Computed values

DFT (PBEsol) predicts that Mg4PbGe (space group P4/mmm) has a direction-averaged CLTE at room temperature of 17.41 ×10⁻⁶ K⁻¹, a heat-capacity-weighted average of the mode Grüneisen parameters at room temperature of 1.465, a heat capacity C_p at room temperature of 144.12 J/(mol K) and an entropy at 298.15 K of 205.14 J/(mol K).

PET-OMAD-S (machine-learned potential) gives AlB2-type TaB2 (space group P6/mmm) a direction-averaged CLTE at room temperature of 8.202 ×10⁻⁶ K⁻¹, a heat-capacity-weighted average of the mode Grüneisen parameters at room temperature of 2.134, a heat capacity C_p at room temperature of 51.03 J/(mol K) and an entropy at 298.15 K of 48.69 J/(mol K). As measured, TaB2 (P6/mmm) has a linear thermal expansion coefficient of 8.2 10⁻⁶/K, a heat capacity of 48.12 J/(mol K) (AlB2 type) and a standard entropy of 44.4 J/(mol K) (298 K).

DFT (PBEsol) gives powellite (calcium molybdenum oxide) (CaMoO4) a direction-averaged CLTE at room temperature of 12.48 ×10⁻⁶ K⁻¹, a heat-capacity-weighted average of the mode Grüneisen parameters at room temperature of 1.246, a heat capacity C_p at room temperature of 115.08 J/(mol K) and an entropy at 298.15 K of 123.12 J/(mol K). In the lab, it shows a linear thermal expansion coefficient of 15.9 10⁻⁶/K (scheelite, polycrystal, 298 to 1123 K, dilatometry), a Grüneisen parameter of 0.884 (293 K, Hill average from single-crystal elastic constants), a heat capacity of 114.3 J/(mol K) (single crystal, 298 K) and a standard entropy of 29.3 cal/(mol K) (298 K).

PET-OMAD-S (machine-learned potential) predicts that NaLiN2O6 (space group R-3) has a direction-averaged CLTE at room temperature of 39.68 ×10⁻⁶ K⁻¹, a heat-capacity-weighted average of the mode Grüneisen parameters at room temperature of 1.582, a heat capacity C_p at room temperature of 172.3 J/(mol K) and an entropy at 298.15 K of 200.7 J/(mol K).

PET-OMAD-S (machine-learned potential) gives BeZn3Se4 (space group P-43m) a direction-averaged CLTE at room temperature of 7.788 ×10⁻⁶ K⁻¹, a heat-capacity-weighted average of the mode Grüneisen parameters at room temperature of 0.838, a heat capacity C_p at room temperature of 183.52 J/(mol K) and an entropy at 298.15 K of 259.28 J/(mol K).

DFT (PBEsol) gives RbK3I4 (space group Pm-3m) a direction-averaged CLTE at room temperature of 42.18 ×10⁻⁶ K⁻¹, a heat-capacity-weighted average of the mode Grüneisen parameters at room temperature of 1.631, a heat capacity C_p at room temperature of 209.68 J/(mol K) and an entropy at 298.15 K of 441.04 J/(mol K).

PET-OMAD-S (machine-learned potential) gives TaNb2B6 (space group R-3m) a direction-averaged CLTE at room temperature of 7.601 ×10⁻⁶ K⁻¹, a heat-capacity-weighted average of the mode Grüneisen parameters at room temperature of 1.922, a heat capacity C_p at room temperature of 151.92 J/(mol K) and an entropy at 298.15 K of 129.51 J/(mol K).

DFT (PBEsol) predicts that La3YAs4 (space group Pm-3m) has a direction-averaged CLTE at room temperature of 10.07 ×10⁻⁶ K⁻¹, a heat-capacity-weighted average of the mode Grüneisen parameters at room temperature of 1.520, a heat capacity C_p at room temperature of 195.28 J/(mol K) and an entropy at 298.15 K of 302.96 J/(mol K).

DFT (PBEsol) gives 3C-SiC (space group F-43m) (at 4 GPa) a direction-averaged CLTE at room temperature of 2.064 ×10⁻⁶ K⁻¹, a heat-capacity-weighted average of the mode Grüneisen parameters at room temperature of 0.674, a heat capacity C_p at room temperature of 26.74 J/(mol K) and an entropy at 298.15 K of 16.770 J/(mol K). When SiC (phase not stated) at ambient pressure is measured, the Grüneisen parameter is 0.76 (300 K). When SiC (β, F-43m) at ambient pressure is measured, the linear thermal expansion coefficient is 4.5 10⁻⁶/K (293 to 1273 K, whisker) and the heat capacity is 26.8 J/(mol K) (298.15 K). When SiC (β, cubic, F-43m) at ambient pressure is measured, the standard entropy is 16.61 J/(mol K) (298 K).

DFT (PBEsol) gives B2 caesium bromide (CsBr) a direction-averaged CLTE at room temperature of 49.94 ×10⁻⁶ K⁻¹, a heat-capacity-weighted average of the mode Grüneisen parameters at room temperature of 2.220, a heat capacity C_p at room temperature of 54.46 J/(mol K) and an entropy at 298.15 K of 114.20 J/(mol K). Experimentally, it has a linear thermal expansion coefficient of 48 10⁻⁶/K (cubic, single crystal), a Grüneisen parameter of 2 (283 K), a heat capacity of 52.93 J/(mol K) (298 K) and a standard entropy of 117 J/(mol K) (cubic).

DFT (PBEsol) gives Y3PbS4 (space group Pm-3m) a direction-averaged CLTE at room temperature of 14.09 ×10⁻⁶ K⁻¹, a heat-capacity-weighted average of the mode Grüneisen parameters at room temperature of 2.037, a heat capacity C_p at room temperature of 194.40 J/(mol K) and an entropy at 298.15 K of 280.40 J/(mol K).

PET-OMAD-S (machine-learned potential) predicts that ZnCdS2 (space group P-4m2) has a direction-averaged CLTE at room temperature of 5.150 ×10⁻⁶ K⁻¹, a heat-capacity-weighted average of the mode Grüneisen parameters at room temperature of 0.599, a heat capacity C_p at room temperature of 91.72 J/(mol K) and an entropy at 298.15 K of 131.12 J/(mol K).

DFT (PBEsol) predicts that Sc2ZnCd (space group Fm-3m) has a direction-averaged CLTE at room temperature of 12.18 ×10⁻⁶ K⁻¹, a heat-capacity-weighted average of the mode Grüneisen parameters at room temperature of 1.410, a heat capacity C_p at room temperature of 99.68 J/(mol K) and an entropy at 298.15 K of 153.08 J/(mol K).

DFT (PBEsol) gives body-centered cubic wolfram (W) a direction-averaged CLTE at room temperature of 4.403 ×10⁻⁶ K⁻¹, a heat-capacity-weighted average of the mode Grüneisen parameters at room temperature of 1.700, a heat capacity C_p at room temperature of 24.18 J/(mol K) and an entropy at 298.15 K of 32.95 J/(mol K). Measurements on it find a linear thermal expansion coefficient of 4.5 10⁻⁶/K (fiber), a Grüneisen parameter of 1.62 (derived from expansion, compressibility and heat capacity), a heat capacity of 24.8 J/(mol K) (293 to 373 K) and a standard entropy of 33.5 J/(mol K) (bcc, 298 K).

PET-OMAD-S (machine-learned potential) gives TaNb3Ru4Sb4 (space group P-43m) a direction-averaged CLTE at room temperature of 6.246 ×10⁻⁶ K⁻¹, a heat-capacity-weighted average of the mode Grüneisen parameters at room temperature of 1.565, a heat capacity C_p at room temperature of 284.4 J/(mol K) and an entropy at 298.15 K of 387.4 J/(mol K).

PET-OMAD-S (machine-learned potential) predicts that B2 TaW has a direction-averaged CLTE at room temperature of 6.720 ×10⁻⁶ K⁻¹, a heat-capacity-weighted average of the mode Grüneisen parameters at room temperature of 1.943, a heat capacity C_p at room temperature of 48.54 J/(mol K) and an entropy at 298.15 K of 73.44 J/(mol K).

PET-OMAD-S (machine-learned potential) predicts that rocksalt lithium bromide (LiBr) has a direction-averaged CLTE at room temperature of 38.44 ×10⁻⁶ K⁻¹, a heat-capacity-weighted average of the mode Grüneisen parameters at room temperature of 1.736, a heat capacity C_p at room temperature of 49.98 J/(mol K) and an entropy at 298.15 K of 72.66 J/(mol K). In the lab, it shows a linear thermal expansion coefficient of 48.9 10⁻⁶/K (NaCl structure, 300 K, dilatometer), a Grüneisen parameter of 1.88 (NaCl structure, 298 K, thermal expansion data), a heat capacity of 49 J/(mol K) (rock salt, 295 K) and a standard entropy of 74.1 J/(mol K) (cubic, 298 K).

PET-OMAD-S (machine-learned potential) predicts that rocksalt rubidium iodide (RbI) (space group Fm-3m) has a direction-averaged CLTE at room temperature of 43.65 ×10⁻⁶ K⁻¹, a heat-capacity-weighted average of the mode Grüneisen parameters at room temperature of 1.664, a heat capacity C_p at room temperature of 52.82 J/(mol K) and an entropy at 298.15 K of 120.52 J/(mol K). Measurements on it find a linear thermal expansion coefficient of 42 10⁻⁶/K (300 K), a Grüneisen parameter of 1.51 (300 K), a heat capacity of 53.18 J/(mol K) (298 K) and a standard entropy of 118.11 J/(mol K) (298 K).

DFT (PBEsol) gives rocksalt lithium fluoride (LiF) a direction-averaged CLTE at room temperature of 30.94 ×10⁻⁶ K⁻¹, a heat-capacity-weighted average of the mode Grüneisen parameters at room temperature of 1.658, a heat capacity C_p at room temperature of 42.14 J/(mol K) and an entropy at 298.15 K of 34.98 J/(mol K). When it is measured, the linear thermal expansion coefficient is 36 10⁻⁶/K, the Grüneisen parameter is 1.66, the heat capacity is 41.6 J/(mol K) (298 K) and the standard entropy is 8.523 cal/(mol K) (rock-salt).

DFT (PBEsol) predicts that Pt (space group Fm-3m) has a direction-averaged CLTE at room temperature of 8.242 ×10⁻⁶ K⁻¹, a heat-capacity-weighted average of the mode Grüneisen parameters at room temperature of 2.567, a heat capacity C_p at room temperature of 25.78 J/(mol K) and an entropy at 298.15 K of 40.66 J/(mol K). In experiments on it, the linear thermal expansion coefficient is 9.1 10⁻⁶/K (298 K, annealed), the Grüneisen parameter is 2.6, the heat capacity is 25.3 J/(mol K) and the standard entropy is 9.95 cal/(mol K) (Ag type (fcc), 298 K).

DFT (PBEsol) predicts that Ca2AsI (space group R-3m) has a direction-averaged CLTE at room temperature of 20.01 ×10⁻⁶ K⁻¹, a heat-capacity-weighted average of the mode Grüneisen parameters at room temperature of 1.513, a heat capacity C_p at room temperature of 98.52 J/(mol K) and an entropy at 298.15 K of 159.16 J/(mol K).

DFT (PBEsol) predicts that ZnTe (space group F-43m) (at 0.5 GPa) has a direction-averaged CLTE at room temperature of 7.370 ×10⁻⁶ K⁻¹, a heat-capacity-weighted average of the mode Grüneisen parameters at room temperature of 0.812, a heat capacity C_p at room temperature of 48.28 J/(mol K) and an entropy at 298.15 K of 81.58 J/(mol K). Experiment gives ZnTe (F-43m) at ambient pressure a linear thermal expansion coefficient of 8.2 10⁻⁶/K (300 K) and a standard entropy of 81.94 J/(mol K) (298.15 K, adiabatic calorimetry). Experiment gives ZnTe (sphalerite, F-43m) at ambient pressure a heat capacity of 51 J/(mol K) (298 K). Experiment gives ZnTe (zincblende, F-43m) at ambient pressure a Grüneisen parameter of 0.07 (low-temperature limit, from thermal expansion).

PET-OMAD-S (machine-learned potential) gives Sr4TeS3 (space group Pm-3m) a direction-averaged CLTE at room temperature of 17.03 ×10⁻⁶ K⁻¹, a heat-capacity-weighted average of the mode Grüneisen parameters at room temperature of 1.734, a heat capacity C_p at room temperature of 197.12 J/(mol K) and an entropy at 298.15 K of 309.04 J/(mol K).

PET-OMAD-S (machine-learned potential) predicts that AlB3N4 (space group Cm) has a direction-averaged CLTE at room temperature of 2.337 ×10⁻⁶ K⁻¹, a heat-capacity-weighted average of the mode Grüneisen parameters at room temperature of 0.798, a heat capacity C_p at room temperature of 89.20 J/(mol K) and an entropy at 298.15 K of 47.472 J/(mol K).

DFT (PBEsol) gives LuTi3N4 (space group Pm-3m) a direction-averaged CLTE at room temperature of 8.197 ×10⁻⁶ K⁻¹, a heat-capacity-weighted average of the mode Grüneisen parameters at room temperature of 2.025, a heat capacity C_p at room temperature of 158.00 J/(mol K) and an entropy at 298.15 K of 141.04 J/(mol K).

DFT (PBE) gives zinc-blende ZnSe (space group F-43m) (at 2 GPa) a direction-averaged CLTE at room temperature of 6.662 ×10⁻⁶ K⁻¹, a heat-capacity-weighted average of the mode Grüneisen parameters at room temperature of 0.766, a heat capacity C_p at room temperature of 47.54 J/(mol K) and an entropy at 298.15 K of 73.12 J/(mol K). Experimentally, ZnSe (F-43m) at ambient pressure has a linear thermal expansion coefficient of 7.7 10⁻⁶/K (Kodak Irtran 4), a heat capacity of 49 J/(mol K) (polycrystal, CVD) and a standard entropy of 16.8 cal/(mol K) (298 K). Experimentally, ZnSe (zincblende, F-43m) at ambient pressure has a Grüneisen parameter of 0 (low-temperature limit, from thermal expansion).

PET-OMAD-S (machine-learned potential) gives Sc4AsP3 (space group Pm-3m) a direction-averaged CLTE at room temperature of 12.30 ×10⁻⁶ K⁻¹, a heat-capacity-weighted average of the mode Grüneisen parameters at room temperature of 1.619, a heat capacity C_p at room temperature of 182.32 J/(mol K) and an entropy at 298.15 K of 200.96 J/(mol K).

DFT (PBEsol) predicts that NbV3 (space group Fm-3m) has a direction-averaged CLTE at room temperature of 8.306 ×10⁻⁶ K⁻¹, a heat-capacity-weighted average of the mode Grüneisen parameters at room temperature of 1.637, a heat capacity C_p at room temperature of 99.24 J/(mol K) and an entropy at 298.15 K of 126.96 J/(mol K).

PET-OMAD-S (machine-learned potential) gives zincblende beryllium monosulfide (BeS) a direction-averaged CLTE at room temperature of 5.721 ×10⁻⁶ K⁻¹, a heat-capacity-weighted average of the mode Grüneisen parameters at room temperature of 0.750, a heat capacity C_p at room temperature of 36.36 J/(mol K) and an entropy at 298.15 K of 30.64 J/(mol K). In the lab, it shows a heat capacity of 34 J/(mol K) (298 K) and a standard entropy of 34 J/(mol K) (cubic).

DFT (PBEsol) predicts that MgNi2Sb (space group Fm-3m) has a direction-averaged CLTE at room temperature of 20.21 ×10⁻⁶ K⁻¹, a heat-capacity-weighted average of the mode Grüneisen parameters at room temperature of 2.789, a heat capacity C_p at room temperature of 100.00 J/(mol K) and an entropy at 298.15 K of 143.52 J/(mol K).

DFT-LDA predicts that cubic BaCl2 (space group Fm-3m) has a direction-averaged CLTE at room temperature of 18.46 ×10⁻⁶ K⁻¹, a heat-capacity-weighted average of the mode Grüneisen parameters at room temperature of 1.642, a heat capacity C_p at room temperature of 74.13 J/(mol K) and an entropy at 298.15 K of 117.60 J/(mol K). When BaCl2 (Pnma) is measured, the heat capacity is 75.14 J/(mol K) and the standard entropy is 126 J/(mol K) (298.15 K).

DFT (PBEsol) predicts that antifluorite Mg2Ge (space group Fm-3m) has a direction-averaged CLTE at room temperature of 15.35 ×10⁻⁶ K⁻¹, a heat-capacity-weighted average of the mode Grüneisen parameters at room temperature of 1.372, a heat capacity C_p at room temperature of 70.65 J/(mol K) and an entropy at 298.15 K of 89.04 J/(mol K). Experiment gives it a linear thermal expansion coefficient of 15 10⁻⁶/K (300 K), a Grüneisen parameter of 1.46 (polycrystal, 295 K, macroscopic value from thermal expansion and calorimetry), a heat capacity of 16.62 cal/(mol K) (298 K) and a standard entropy of 86.7 J/(mol K) (298 K).